crystal; symmetry; system; theory; remark; result; experiment
triclinic RbLi2MnCl6; P1, triclinic; -; hybrid DFT (HSE06); -; theoretical band gap 1.9 eV; -
LaMg2Si2; P4/mmm; -; DFT (r2SCAN); -; bulk modulus 69 GPa; -
ZrAl3(001)/cubic ZnS(110); -; -; r2SCAN+rVV10; this method failed a lab check: work of separation; work of separation 1.28 J/m²; -
trigonal SiGe; P3m1, trigonal; biaxially strained by +3% in the (0001) plane; Tersoff (force field); -; lowest optical phonon at the zone centre (negative if imaginary) 67.77 cm⁻¹; -
double perovskite Sr2CaWO6; P2_1/c, monoclinic; -; r2SCAN with HSE06 band edges; only lower bounds; "p type limit above valence band 1.59 eV; n type limit below conduction band -0.04 eV"; -
TlAgTe2; I-4m2; -; rVV10; -; formation energy 0.0 eV/atom; formation enthalpy = -71.51 kJ/mol, or -0.1853 eV/atom (298 K, EMF)
orthorhombic Ce2Co3Ge5; Ibam, orthorhombic; -; DFT (r2SCAN); -; magnetic moment 0.0 μB/atom; -
monoclinic Mn3AlTe6; Pm, monoclinic; -; DFT-PBEsol; -; formation energy -0.2 eV/atom; -
ZnSiF6; R-3; -; SevenNet-0 (machine-learned potential); -; formation energy -2.8 eV/atom; -
trigonal ZrAg5O3; P31m, trigonal; -; DFT (r2SCAN); -; formation energy -0.9 eV/atom; -
KPO2F2; Pnma; (100) surface, ending in half a plane of F over K; DFT (r2SCAN); -; outer atoms move out from slab middle (F) 0.06 Å; -
orthorhombic Sr2CeZnS5; Cmc2_1, orthorhombic; -; DFT (r2SCAN); -; "nearest neighbours (Zn–S) 2.25 Å; nearest neighbours (Ce–S) 2.65 Å; nearest neighbours (Sr–S) 2.96 Å"; -
Cs2KV2F7; I4/mmm; -; hybrid DFT (HSE06); -; theoretical band gap 3.6 eV; -
monoclinic NbSeCl3; P2/c, monoclinic; hole carriers; r2SCAN + spin-orbit coupling; The undoped crystal's own electrons and holes change the coefficient by 10 μV/K or more up to 10¹⁹ per cm³ at 900 K, and the second set's often at heavier doping and lower temperature too. Those values hang on the gap, and on giving electrons and holes the same relaxation time. r2SCAN usually makes a gap too narrow. HSE06 gives these bands a gap of 1.81 eV; "Seebeck coefficient at 900 K (doping 1e+18 per cm³) 218 μV/K; Seebeck coefficient at 900 K (doping 1e+19 per cm³) 503 μV/K; Seebeck coefficient at 900 K (doping 1e+20 per cm³) 322 μV/K; Seebeck coefficient at 900 K (doping 1e+21 per cm³) 127 μV/K"; -
NdScO3(001)/SrHfO3(001); -; -; r2SCAN+rVV10; -; "work of separation 3.29 J/m²; shortest distance across 2.08 Å; interface dipole -0.19 eV"; -
tetragonal K2ScSi4O10F; I4/m, tetragonal; hole carriers; r2SCAN + spin-orbit coupling; -; "Seebeck coefficient at 900 K (doping 1e+18 per cm³) 767 μV/K; Seebeck coefficient at 900 K (doping 1e+19 per cm³) 568 μV/K; Seebeck coefficient at 900 K (doping 1e+20 per cm³) 370 μV/K; Seebeck coefficient at 900 K (doping 1e+21 per cm³) 169 μV/K"; -
monoclinic Ta3SBr7; Cm, monoclinic; -; r2SCAN and r2SCAN+rVV10; signs depend on the cell's orientation; "electrons' part of the Pockels coefficient (r33) -13.3 pm/V; electrons' part of the Pockels coefficient (r51) 1.76 pm/V; electrons' part of the Pockels coefficient (r13) 1.18 pm/V; electrons' part of the Pockels coefficient (r31) 1.24 pm/V; electrons' part of the Pockels coefficient (r11) 1.00 pm/V; electrons' part of the Pockels coefficient (r42) -0.06 pm/V"; -
monoclinic Li3Eu2NbN4; C2/c, monoclinic; -; DFT (r2SCAN); -; "hole mass (at 8° from the normal to the ab plane) 22 m_e; hole mass (along b) 22 m_e; hole mass (at 8° from a) 42 m_e"; -
GaBNP; P3m1; at 2 GPa; AM05; -; theoretical smallest direct gap 0.495 eV; -
SrH2(001) on cubic CdS(110); -; -; r2SCAN+rVV10 with HSE06 band edges; -; "valence offset (film less substrate) -0.0772 eV; conduction offset (film less substrate) 2.02 eV"; -
tetragonal RbTcF8; P4/nmm, tetragonal; -; DFT (r2SCAN); -; isochoric specific heat at 298 K 0.591 J/(g K); -
RhBr3; C2/m; at 600 K; r2SCAN+rVV10; -; "frequency below which heat is carried in 100 nm grains (50%) 45 cm-1; frequency below which heat is carried in 100 nm grains (90%) 106 cm-1"; -
monoclinic Tl2BaSn2S4; C2/m, monoclinic; -; r2SCAN+rVV10; -; "mean Bader charge (Tl) 0.52 e; mean Bader charge (Ba) 1.45 e; mean Bader charge (Sn) 0.90 e; mean Bader charge (S) -1.08 e"; -
tetragonal ScFe4B4; P4_2/n, tetragonal; -; DFT (r2SCAN); -; "log moment slope with log volume 2.65; hydrostatic bulk modulus 180 GPa"; -
BaV2O6; P21/c; (010) surface, 5.3 Å film; LDA+U; doubtful: it includes the strain energy of another functional's geometry; surface energy 0.9 J/m2; -
orthorhombic ScVO4 (scandium vanadate); P2_12_12, orthorhombic; -; DFT (r2SCAN); -; "density 3.30 g/cm³; energy above competing phases 161 meV/atom; cohesive energy 6.32 eV/atom"; ScVO4 (I41/amd): density = 3.6 g/cm³
tetragonal CoMnSe2; P-4m2, tetragonal; -; r2SCAN+U+rVV10 and HSE06; -; static dielectric constant 9; -
monoclinic Ba2Ti6O11N2; C2/m, monoclinic; -; hybrid DFT (HSE06); -; theoretical band gap 2.9 eV; -
Y2ScNi2Bi5; I-4m2; -; r2SCAN+rVV10; -; formation energy -0.6 eV/atom; -
orthorhombic NdP3O9 (neodymium metaphosphate); C222_1, orthorhombic; -; DFT (r2SCAN); -; "electronic permittivity 2.66; ionic permittivity 4.12; refractive index 1.63; birefringence 0.054; reflectance below the gap 0.057; electronic polarisability 14.9 Å³ per formula unit"; -
monoclinic Ca5As4P4; C2/m, monoclinic; at 300 kelvin; DFT (r2SCAN); -; "frequency below which heat is carried in 100 nm grains (50%) 87 cm-1; frequency below which heat is carried in 100 nm grains (90%) 160 cm-1"; -
rhombohedral In3AlPAs3; R3m, rhombohedral; uniaxially strained by +3% along [1-100]; MACE-MPA-0 (machine-learned potential); -; volume 28 Å³/atom; -